Simulation summary

LaRbS2 in R-3m, no. 166 was studied in MACE-MPA-0 (machine-learned potential), where its mean atomic volume equals 31.3 Å^3/atom. In experiments on LaRbS2 (R-3m), the volume is 30.54 Å³/atom (293 K, diffraction).
NaLi3F4 in Pm-3m was studied in GGA-PBEsol, where its bulk modulus K equals 66 GPa.
HgCd2S2Se in P3m1, no. 156 was studied in GLLB-SC, where its hole effective mass (harmonic mean over directions) equals 0.197 mₑ.
V2ThO7 in P63/mmc, no. 194 was studied in GGA-PBE, where its formation energy from the elements equals -2.86 eV atom⁻¹.
Within DFT-LDA, Mo4Se4TeS3 in Cm, no. 8 is found to have a computed largest energy gap near the Fermi level of 0.565 eV and a computed energy separation between the highest filled and lowest empty states of 0.565 eV.
Within r²SCAN, L12 Ag3Mg (-2.4% biaxial strain parallel to (001), zero out-of-plane strain) is found to have a resistivity–mean free path product in the basal plane of 8.659 10⁻¹⁶ Ω m², an out-of-plane (c-axis) ρλ product of 8.303 10⁻¹⁶ Ω m² and an average in-plane stress (σ_xx + σ_yy)/2 (tensile > 0) of -5.124 GPa.
Within r²SCAN, ScP2 in P21/c, no. 14 is found to have a mass per unit volume of 3.46 g/cm³, an energy above the convex hull of competing phases of 79 meV/atom, a cohesive energy (E_coh) of 4.65 eV atom⁻¹ and a DOS at the Fermi level of 0.06 per eV per atom.
A freestanding sheet of ZnSn3O4 in Pmm2, no. 25 (1-layer) was studied in DFT-LDA, where its cleaving energy equals 0.34 J m⁻².
Na2O in Fm-3m, no. 225 (ε_[001] = -1%, uniaxial) was studied in PET-OMAD-S (machine-learned potential), where its average κ_L at 300 K equals 7.070 W/mK, its lattice thermal conductivity κ_⊥ (normal to c) at 300 K equals 7.080 W/mK, its lattice thermal conductivity κ_L along c at 300 K equals 7.048 W/mK and its average lattice thermal conductivity of the isotopically pure crystal at 300 K equals 7.071 W/mK.
Within GGA-PBE, SiP2O7 in P63/m, no. 176 is found to have a mass per unit volume of 2.79 g/cm³, an energy above the convex hull of competing phases of -23 meV/atom and a cohesive energy (E_coh) of 5.61 eV atom⁻¹. As measured, SiP2O7 (AIII, monoclinic, P21/c) has a density of 3.046 g/cm³ (single crystal, X-ray density, X-ray diffraction).
Within RPBE, a (001)-oriented Co2CeGe2 surface in I4/mmm, no. 139 is found to have a RPBE ΔE_ads(*C) of 2.88 eV, a ΔE_CH3* (RPBE) of 0.71 eV and a RPBE-calculated ΔE_ads(C) − ΔE_ads(CH3) of 2.17 eV.
LiBC in P63/mmc, no. 194 (at p = 6 GPa) was studied in GGA-PBEsol, where its computed smallest valence-to-conduction band gap at the same k-point equals 1.357 eV.
Within r2SCAN+U+rVV10, W2CsF7 in P4/mmm, no. 123 is found to have a mass per unit volume of 5.71 g/cm³ and an energy above the convex hull of competing phases of 86 meV/atom.
ilmenite SnCdO3 was studied in r2SCAN+rVV10, where its formation energy from the elements equals -1.71 eV atom⁻¹.
L12 Pt3Ti in Pm-3m, no. 221 was studied in r²SCAN, where its lowest zone-centre optic mode frequency (negative when imaginary) equals 100.2 1/cm.
LaTe5 in P4/nmm, no. 129 was studied in r2SCAN+rVV10, where its current spin polarisation (positive for majority spin) equals 0.0 %, its RMS Fermi velocity v_F,rms equals 11.06 10⁵ m/s, its ω_p,min over all directions equals 0.53 eV, its ρ_0λ equals 14.7 10⁻¹⁶ Ω m², its resistivity × electron MFP, best axis equals 9.8 10⁻¹⁶ Ω m² and its highest Drude plasma frequency along any direction equals 8.32 eV.
Within r2SCAN+rVV10, ZnAg3KS3 in P-6c2, no. 188 is found to have a formation energy from the elements of -0.53 eV atom⁻¹.
Within vdW-DF-cx, SnAs2S in Pmn21, no. 31 is found to have a mean atomic volume of 22.7 Å^3/atom.
Within HSE, Mg2PbBi2 in P-3m1 is found to have a computed min. direct gap of 0.66 eV.
monoclinic CaSi2O5 was studied in r²SCAN, where its magnetization M equals 0.00 μB/atom.
Within VASP (PBEsol, Makov-Payne), Si–V_O pair (threefold O site) in polar-phase HfO2 for Δμ(O) = −2 eV is found to have an adiabatic detrapping energy of the first captured electron of 1.32 eV, a relaxation energy E_rel of the first electron of 1.33 eV, an optical trap energy of the first electron of 2.65 eV, a U value of the defect of -0.492 eV and an E_bind of 1.06 eV.
Sn2Si3GeN8 in Pm, no. 6 was studied in HSE03, where its computed smallest valence-to-conduction band gap at the same k-point equals 3.177 eV.
K4I3Cl in Pm-3m, no. 221 was studied in PBE+D3(BJ), where its hole effective mass (harmonic mean over directions) equals 1.071 mₑ.
Within GGA-PBE, GaIrCa in Pnma, no. 62 is found to have a mass per unit volume of 8.50 g/cm³, an energy above the convex hull of competing phases of -12 meV/atom, a cohesive energy (E_coh) of 4.55 eV atom⁻¹ and a DOS at the Fermi level of 0.44 per eV per atom.
Within a learned potential, on a structure that the potential relaxed and DFT didn't, CsRu2Pd2As3 in P4mm is found to have a volume of the MLFF-optimized structure without DFT optimization of 20.76 Å^3/atom, a ΔE_f with both energy and relaxation from an ML potential instead of DFT of -0.324 eV atom⁻¹ and a MLIP energy above competing phases (MLIP-relaxed structure, no DFT relaxation) of 107 meV/atom.
Nb3Cu2As4 in P-3m1 was studied in r²SCAN, where its mass per unit volume equals 7.65 g/cm³, its energy above the convex hull of competing phases equals 194 meV/atom, its cohesive energy (E_coh) equals 4.63 eV atom⁻¹ and its DOS at the Fermi level equals 0.63 per eV per atom.
TaKSe3 in Pnma, no. 62 was studied in r2SCAN+rVV10, where its mass per unit volume equals 5.54 g/cm³, its cohesive energy (E_coh) equals 4.56 eV atom⁻¹ and its DOS at the Fermi level equals 0.16 per eV per atom.
Within r²SCAN, Mg2HfSe4 in Imma is found to have a mass per unit volume of 5.20 g/cm³, an energy above the convex hull of competing phases of 45 meV/atom and a cohesive energy (E_coh) of 4.31 eV atom⁻¹.
Y2S3 in Fddd, no. 70 was studied in r²SCAN, where its mass per unit volume equals 3.49 g/cm³, its energy above the convex hull of competing phases equals 14 meV/atom and its cohesive energy (E_coh) equals 5.82 eV atom⁻¹. As measured, Y2S3 (P21/m) has a cohesive energy of 5.91 eV per atom (heats of formation). As measured, Y2S3 (monoclinic, P21/m) has a density of 3.87 g/cm³ (theoretical density).
antifluorite K2O in Fm-3m, no. 225 was studied in GGA-PBEsol, where its Voigt–Reuss–Hill shear modulus equals 14.17 GPa, its Young's modulus (Voigt–Reuss–Hill average) equals 36.91 GPa, its elastic constant C11 equals 67.43 GPa, its elastic constant C12 equals 12.99 GPa, its elastic constant C44 equals 8.86 GPa and its Γ-point frequency of the computational cell's topmost phonon branch equals 303.6 1/cm.
Sn5Pb4Cs4 in I4mm, no. 107 was studied in HSE, where its computed band gap E_g equals 1.58 eV.
Ba2NCl in R-3m was studied in the RPA on the volume (on PBEsol's orbitals), where its RPA equilibrium volume equals 27.51 Å^3/atom.